First-principles data

According to r2SCAN+rVV10, harmonic, at constant volume, SrCaMg (space group P4/nmm) has a harmonic phonon specific heat Cph at 298 K using the r2SCAN functional of 72.6 J/(mol K).

According to r²SCAN, Th3Au2Si4 (space group C2/m) has an energy above the ground-state hull of 0.0 meV per atom, a cohesive energy per atom of 5.65 eV per atom, a DOS at the Fermi level of 0.26 per eV per atom, a bare linear specific-heat coefficient γb of 5.58 mJ/(mol K²), a ρ_calc of 10.26 g/cm3 and a DFT+SOC formation energy of -0.863 eV per atom.

At the r²SCAN level, YAgAl₃ (space group I-4m2) shows an energy above the ground-state hull of 28 meV per atom, a cohesive energy per atom of 3.93 eV per atom, a DOS at the Fermi level of 0.22 per eV per atom, a bare linear specific-heat coefficient γb of 2.55 mJ/(mol K²) and a ρ_calc of 4.71 g/cm3.

According to r2SCAN+rVV10, ZnV₂O₂F₈ (space group P-1) has a vibrational entropy at 50 K of 29 J/(mol K), a vibrational entropy at 100 K of 87 J/(mol K), a vibrational entropy at 200 K of 203 J/(mol K), a vibrational entropy at 298 K of 296 J/(mol K), a vibrational entropy at 600 K of 493 J/(mol K) and a vibrational entropy at 1000 K of 650 J/(mol K).

According to r2SCAN+U, EuGe₂VO₇ (space group C2) has an energy above the ground-state hull of 64 meV per atom, a DOS at the Fermi level of 0.29 per eV per atom, a bare linear specific-heat coefficient γb of 7.5 mJ/(mol K²) and a ρ_calc of 5.50 g/cm3.

At the PET-MAD, by thermodynamic integration level, epsilon-Cu3Sn (space group Pmmn) shows a uMLIP-predicted melting point of 823 K, a heat of fusion by a universal potential of 37.2 kJ/mol and a solid-to-liquid volume change predicted by a foundation-model potential of 5.9 %. Experiment gives Cu3Sn (Cmcm) a melting point of 700 °C (approximate, after solid-state transition at 676 C).

At the r²SCAN level, Mg₆In₃Al (space group P-3m1) shows an energy above the ground-state hull of 94 meV per atom, a cohesive energy per atom of 2.13 eV per atom, a DOS at the Fermi level of 0.38 per eV per atom, a bare linear specific-heat coefficient γb of 8.9 mJ/(mol K²) and a ρ_calc of 3.81 g/cm3.

According to r²SCAN, Y₂MgZrO (space group P4/mmm) has an energy above the ground-state hull of 132 meV per atom, a cohesive energy per atom of 4.90 eV per atom, a DOS at the Fermi level of 0.60 per eV per atom, a bare linear specific-heat coefficient γb of 7.00 mJ/(mol K²) and a ρ_calc of 4.90 g/cm3.

According to r²SCAN, Sr₃Ca₄Zn (space group P4/mmm) has an energy above the ground-state hull of 41 meV per atom, a cohesive energy per atom of 1.93 eV per atom, a DOS at the Fermi level of 0.75 per eV per atom, a bare linear specific-heat coefficient γb of 14.24 mJ/(mol K²) and a ρ_calc of 2.38 g/cm3.

At the r²SCAN level, Mg8Pt2Bi3 (space group Cmmm) shows an energy above the ground-state hull of 109 meV per atom, a cohesive energy per atom of 2.86 eV per atom, a DOS at the Fermi level of 0.23 per eV per atom, a bare linear specific-heat coefficient γb of 7.0 mJ/(mol K²), a ρ_calc of 6.60 g/cm3 and a DFT+SOC formation energy of -0.386 eV per atom.

According to r²SCAN, Hf₂NiAl₈ (space group P4/mmm) has an energy above the ground-state hull of 26 meV per atom, a cohesive energy per atom of 4.63 eV per atom, a DOS at the Fermi level of 0.37 per eV per atom, a bare linear specific-heat coefficient γb of 9.7 mJ/(mol K²), a ρ_calc of 5.88 g/cm3 and a DFT+SOC formation energy of -0.439 eV per atom.

At the r²SCAN level, Ta₂IrGa₃ (space group P6₃/mmc) shows an energy above the ground-state hull of 35 meV per atom, a cohesive energy per atom of 5.67 eV per atom, a DOS at the Fermi level of 0.42 per eV per atom, a bare linear specific-heat coefficient γb of 5.94 mJ/(mol K²), a ρ_calc of 13.93 g/cm3 and a DFT+SOC formation energy of -0.412 eV per atom.

According to PBEsol+DMFT, TiGaB (space group P-6m2) has a Sommerfeld coefficient γ of 0.837 mJ/(mol K²).

According to PBEsol+DMFT, Cr₂GaC (space group R3m) has a Sommerfeld coefficient γ of 7.864 mJ/(mol K²). Experimentally, Cr2GaC (Cr2AlC type, P63/mmc) has a Sommerfeld coefficient of 20.248 mJ/(mol K²) (specific heat).

According to r2SCAN+rVV10, ilmenite-type TiSnO3 (space group R-3) has a vibrational entropy at 50 K of 9.0 J/(mol K), a vibrational entropy at 100 K of 28.5 J/(mol K), a vibrational entropy at 200 K of 69.5 J/(mol K), a vibrational entropy at 298 K of 104.0 J/(mol K), a vibrational entropy at 600 K of 179.5 J/(mol K) and a vibrational entropy at 1000 K of 240.5 J/(mol K).

According to PBEsol+DMFT, Fe₂PdPtTe₈ (space group C2/m) has a Sommerfeld coefficient γ of 41.70 mJ/(mol K²).

According to r2SCAN+U, MnO(SeO₄) (space group C2/c) has a vibrational entropy at 50 K of 5.6 J/(mol K), a vibrational entropy at 100 K of 25.2 J/(mol K), a vibrational entropy at 200 K of 72.8 J/(mol K), a vibrational entropy at 298 K of 116.2 J/(mol K), a vibrational entropy at 600 K of 215.6 J/(mol K) and a vibrational entropy at 1000 K of 298.9 J/(mol K).

According to GGA-PBEsol, CoSi (space group C2/m) has a lowest Γ-point phonon frequency excluding acoustic modes (imaginary reported as negative) of 204.7 cm-1, an average linear thermal expansion coefficient at 300 K of 8.758 10⁻⁶/K, a Gruneisen gamma at 300 K of 1.778, a Cp at 300 K of 43.70 J/(mol K) and an entropy at 298.15 K of 42.24 J/(mol K). As measured, CoSi (P213) has a linear thermal expansion coefficient of 10.4 10⁻⁶/K (300 K, dilatometry), a heat capacity of 10.6 cal/(mol K) (293 K) and a standard entropy of 10.3 cal/(mol K) (single crystal, 298 K).

At the GGA-PBEsol level, La₂O₃ (space group R-3) shows a lowest Γ-point phonon frequency excluding acoustic modes (imaginary reported as negative) of 97.64 cm-1, an average linear thermal expansion coefficient at 300 K of 5.303 10⁻⁶/K, a Gruneisen gamma at 300 K of 0.710, a Cp at 300 K of 108.90 J/(mol K) and an entropy at 298.15 K of 130.85 J/(mol K). Experiment gives La2O3 (P-3m1) a linear thermal expansion coefficient of 11.9 10⁻⁶/K (298 to 1053 K) and a heat capacity of 108 J/(mol K) (298.15 K). Experiment gives La2O3 (hexagonal, P-3m1) a standard entropy of 127.3 J/(mol K) (298.15 K).

According to r²SCAN, TiMnC (space group P-62m) has an energy above the ground-state hull of 229 meV per atom, a cohesive energy per atom of 5.60 eV per atom, a DOS at the Fermi level of 0.27 per eV per atom, a bare linear specific-heat coefficient γb of 1.89 mJ/(mol K²) and a ρ_calc of 6.64 g/cm3.

At the r²SCAN level, La₂Rh₄Ge₃As (space group P-4m2) shows an energy above the ground-state hull of 63 meV per atom, a cohesive energy per atom of 5.39 eV per atom, a DOS at the Fermi level of 0.47 per eV per atom, a bare linear specific-heat coefficient γb of 11.1 mJ/(mol K²) and a ρ_calc of 8.75 g/cm3.

According to first-order quasi-harmonic phonons in HSE06 (with r2SCAN's k-mesh correction), Mg₃SeS₂ (space group Cc) has a coefficient of linear thermal expansion αL at 300 K, averaged over directions (HSE06 hybrid functional) of 5.7 10⁻⁶/K, a mean αL (HSE06, 300–1000 K) of 6.7 10⁻⁶/K, a thermodynamic Grüneisen parameter at 300 K calculated with the HSE06 hybrid functional of 0.60, a HSE06 thermal pressure coefficient at 300 K of 0.93 MPa/K, a B_Reuss at 300 K from HSE06 of 54.3 GPa and an isobaric molar heat capacity at 300 K using the HSE06 hybrid functional of 133.8 J/(mol K).

According to r²SCAN, Co5Ir (space group Pmmn) has a cohesive energy per atom of 5.11 eV per atom, a DOS at the Fermi level of 0.68 per eV per atom, a bare linear specific-heat coefficient γb of 9.66 mJ/(mol K²), a ρ_calc of 11.59 g/cm3 and a DFT+SOC formation energy of 0.015 eV per atom.

According to r²SCAN, Nb₂Al₃ (space group Fdd2) has an energy above the ground-state hull of 60 meV per atom, a cohesive energy per atom of 5.10 eV per atom, a DOS at the Fermi level of 0.53 per eV per atom, a bare linear specific-heat coefficient γb of 6.20 mJ/(mol K²) and a ρ_calc of 5.45 g/cm3.

At the r2SCAN+rVV10 level, La₄Y₃ScSe₈ (space group R-3m) shows an energy above the ground-state hull of 15 meV per atom, a cohesive energy per atom of 5.61 eV per atom, a DOS at the Fermi level of 0.51 per eV per atom, a bare linear specific-heat coefficient γb of 19.2 mJ/(mol K²) and a ρ_calc of 6.14 g/cm3.

At the r²SCAN level, Sc₂RhIr (space group P4/mmm) shows an energy above the ground-state hull of 11 meV per atom, a cohesive energy per atom of 6.26 eV per atom, a DOS at the Fermi level of 0.25 per eV per atom, a bare linear specific-heat coefficient γb of 2.36 mJ/(mol K²), a ρ_calc of 9.66 g/cm3 and a DFT+SOC formation energy of -1.091 eV per atom.

At the PBEsol+DMFT level, Co₅Cu₂ (space group R-3m) shows a Sommerfeld coefficient γ of 81.62 mJ/(mol K²).

At the r²SCAN level, Pd4SnSi (space group Pnma) shows an energy above the ground-state hull of 9 meV per atom, a cohesive energy per atom of 4.68 eV per atom, a DOS at the Fermi level of 0.20 per eV per atom, a bare linear specific-heat coefficient γb of 2.82 mJ/(mol K²), a ρ_calc of 10.11 g/cm3 and a DFT+SOC formation energy of -0.619 eV per atom.

At the r2SCAN, harmonic, at constant volume level, Zr5C4N (space group R-3m) shows a harmonic phonon specific heat Cph at 298 K using the r2SCAN functional of 189 J/(mol K).

According to r2SCAN+rVV10, Au₂InTe₃ (space group Cc) has a constant-volume heat capacity at 50 K of 82.8 J/(mol K), a constant-volume heat capacity at 100 K of 123.6 J/(mol K), a constant-volume heat capacity at 200 K of 142.2 J/(mol K), a constant-volume heat capacity at 298 K of 146.4 J/(mol K), a constant-volume heat capacity at 600 K of 148.8 J/(mol K) and a constant-volume heat capacity at 1000 K of 149.4 J/(mol K).

At the r²SCAN level, Ti6PtGa5 (space group Immm) shows an energy above the ground-state hull of 6 meV per atom, a cohesive energy per atom of 4.61 eV per atom, a DOS at the Fermi level of 0.61 per eV per atom, a bare linear specific-heat coefficient γb of 17.2 mJ/(mol K²), a ρ_calc of 7.42 g/cm3 and a DFT+SOC formation energy of -0.610 eV per atom.

According to r2SCAN+rVV10, C40H24F4N2O8Ru2 (space group P-1) has an energy above the ground-state hull of 269 meV per atom, a cohesive energy per atom of 5.45 eV per atom, a DOS at the Fermi level of 0.09 per eV per atom, a bare linear specific-heat coefficient γb of 17.6 mJ/(mol K²) and a ρ_calc of 1.64 g/cm3.